ordered Mg0.2Cd0.8O (I-4, no. 82) by TASK => calculated E_gap 1.52 eV
Rb2HfF6 (P-3m1) by HSE06 => calculated E_gap 9.54 eV
C6H4F4Br2P2 (P-1, no. 2), at 4.5 GPa by HSE06+D3 => calculated E_gap 3.13 eV
Mo2Rh3Ir3 (Amm2) by r²SCAN => calculated E_gap 0.00 eV
RbMgSbBr6 (P312, no. 149), (11-20) facet, 10.6 Å film by HSEsol => calculated E_gap 3.62 eV
olivine-type Ca2SnS4 by r²SCAN => calculated E_gap 2.82 eV [experiment: Ca2SnS4 (orthorhombic): band gap = 2.32 eV]
Ti6InSn (P2_1/m, no. 11), 2 + 2 superlattice by r²SCAN => calculated E_gap 0.00 eV
Cu2MgBr4 (I-42m, no. 121) by HSE06 => calculated E_gap 3.18 eV
Mg2Zn3S5 (R3m) by HSE06 => calculated E_gap 3.58 eV
CsYVBr6 (P312, no. 149) by HSE06 => calculated E_gap 4.01 eV
Zr4AlC3 (P6_3/mmc, no. 194) by r²SCAN => calculated E_gap 0.00 eV
AgInSeTe (I212121) by r2SCAN+D3(BJ) => calculated E_gap 0.48 eV
C7H7IN2S (P-1, no. 2), at 2 GPa by rVV10 => calculated E_gap 2.69 eV
K2LiMnH6 (P-3m1) by HSE06 => calculated E_gap 2.79 eV
Mg3TeSe2 (Immm, no. 71), -2% biaxial strain in the (010) plane by r²SCAN => calculated E_gap 1.32 eV
Y2IrGa3 (Cm, no. 8) by r²SCAN => calculated E_gap 0.00 eV
strontium hydroxyfluoride (Sr(OH)F) (Pmn2_1, no. 31) by HSE06 => calculated E_gap 6.45 eV
Fr3RhH6 (Fm-3m, no. 225) by HSE06 => calculated E_gap 4.23 eV
ordered Mg0.5Hg0.5Te (C2/m, no. 12) by PBEsol => calculated E_gap 0.00 eV
AgCl3 (R-3m, no. 166) by optB88-vdW => calculated E_gap 0.35 eV
MnNi12Si12 (Pmmm, no. 47) by r²SCAN => calculated E_gap 0.00 eV
ZrTaNb6 (Amm2, no. 38), +1.2% shear strain between [001] and [010] by HISS => calculated E_gap 0.00 eV
Rb2AgAlBr6 (Fm-3m, no. 225) by HSE06 => calculated E_gap 2.42 eV
BaSrH2Cl2 (P4mm, no. 99) by HSE06 => calculated E_gap 4.87 eV
MnSe3O9 (Cc, no. 9) by HSE06 => calculated E_gap 3.24 eV
orthorhombic LuFeO3 by optB86b-vdW => calculated E_gap 0.51 eV [experiment: optical gap = 2.06 eV (taking the gap as direct, at an unstated temperature, from a Tauc plot of absorbance, on a powder)]
PNO (Cc) by HSE06 => calculated E_gap 6.74 eV
LiPtF5 (C2/c) by HSE06 => calculated E_gap 2.68 eV
scandium monotelluride (ScTe) (P6_3/mmc, no. 194), at 3 GPa by r²SCAN => calculated E_gap 0.00 eV
ScIn2AlGaN5 (Cm, no. 8) by PBEsol => calculated E_gap 1.35 eV
Cd4MnTeSe4 (I-4, no. 82) by HSE06 => calculated E_gap 1.48 eV
SnHSe2 (Pm, no. 6) by r2SCAN+rVV10 => calculated E_gap 0.06 eV